First-principles data

Compound, Space group, System, Theory, Remark, Volume [Å3/atom], measured
Tb₃Zn₁₁, #71, -, DFT (r2SCAN), -, 17.4, -
NiAs-type IrSn, -, -, DFT (r2SCAN), -, 19.4, volume = 19.05 Å³/atom (diffraction)
rocksalt quicklime, -, -, vdW-DF, -, 14.6, volume = 13.91 Å³/atom (diffraction)
NaCl-type lithium bromide, -, -, HSE06+D3, -, 19.0, volume = 20.81 Å³/atom (diffraction)
Hf2Ti2SnS10, C2/m, at 6 GPa, rev-vdW-DF2, -, 18.7, -
Mg4Zn3O7, I4/mmm, -4.5% biaxial strain in the (001) plane, DFT (r2SCAN), -, 9.0, -
AgPbI₃, #63, -, AM05, -, 34.9, -
Ca₃Ag₄Ge₄, #71, -, DFT (r2SCAN), -, 20.9, -
CsIrS₂, #194, -, DFT (LDA), -, 21.0, -
HfMnIr₂, #225, -, DFT (r2SCAN), -, 15.9, -
InB₄P₂As₃, #44, -, OFR2, -, 14.9, -
K₃Ce₃CdS₈, #12, -, r2SCAN+rVV10, -, 28.4, -
Ba2Sr2CaTi5O15, Pm, -, DFT (r2SCAN), -, 12.3, -
HfPtS₃Se, #8, -, rVV10, doubtful: it relaxed to a cell whose proportions differ from the given one's by over 8%, 22.0, -
CMo2, P-3m1, -0.75% biaxial strain in the (10-10) plane, hybrid DFT (HSE06), -, 12.1, -
PaRuPt₂, #123, -, DFT (r2SCAN), -, 17.1, -